First-principles data

Formula; Symmetry; Theory; Result; expt.
rhombohedral ordered Mg0.5Zn0.5Te0.5Se0.5; No. 160; Boltzmann equation in r2SCAN+rVV10; "share of the lattice thermal conductivity that is tunnelling between modes at 300 K by the Boltzmann equation in r2SCAN 0.50 %; ratio of the best direction's lattice thermal conductivity to the worst's at 300 K by the Boltzmann equation in r2SCAN 1.37; lattice thermal conductivity in its worst direction at 300 K by the Boltzmann equation in r2SCAN 11.01 W/(m K); mean width of the phonons, as a share of their frequency, at 300 K by the Boltzmann equation in r2SCAN 0.87 %; mean lattice thermal conductivity in r2SCAN with dispersion forces at 300 K 13.7 W/(m K)"; -
wurtzite CdS; P63mc; Boltzmann equation in r2SCAN; "share of the lattice thermal conductivity that is tunnelling between modes at 300 K by the Boltzmann equation in r2SCAN 0.30 %; ratio of the best direction's lattice thermal conductivity to the worst's at 300 K by the Boltzmann equation in r2SCAN 1.09; lattice thermal conductivity in its worst direction at 300 K by the Boltzmann equation in r2SCAN 12.95 W/(m K); mean width of the phonons, as a share of their frequency, at 300 K by the Boltzmann equation in r2SCAN 0.77 %; mean lattice thermal conductivity in r2SCAN at 300 K 13.3 W/(m K)"; thermal conductivity = 16 W/(m K) (300 K)
Ba2MgAs2; Ibam; Boltzmann equation in r2SCAN+rVV10; "share of the lattice thermal conductivity that is tunnelling between modes at 300 K by the Boltzmann equation in r2SCAN 8.19 %; ratio of the lattice thermal conductivity in r2SCAN with dispersion forces at 300 K in the best direction to that in the worst 1.58; lattice thermal conductivity in r2SCAN with dispersion forces at 300 K in the worst direction 1.30 W/(m K); mean width of the phonons, as a share of their frequency, in r2SCAN with dispersion forces at 300 K 2.4 %; mean lattice thermal conductivity at 300 K by the Boltzmann equation in r2SCAN 1.60 W/(m K)"; -
orthorhombic ZnCd2Te2S; No. 36; Boltzmann equation in r2SCAN+rVV10; "share of the lattice thermal conductivity that is tunnelling between modes at 300 K by the Boltzmann equation in r2SCAN 2.39 %; ratio of the best direction's lattice thermal conductivity to the worst's at 300 K by the Boltzmann equation in r2SCAN 1.19; lattice thermal conductivity in its worst direction at 300 K by the Boltzmann equation in r2SCAN 3.19 W/(m K); mean width of the phonons, as a share of their frequency, at 300 K by the Boltzmann equation in r2SCAN 1.51 %; mean lattice thermal conductivity at 300 K by the Boltzmann equation in r2SCAN 3.57 W/(m K)"; -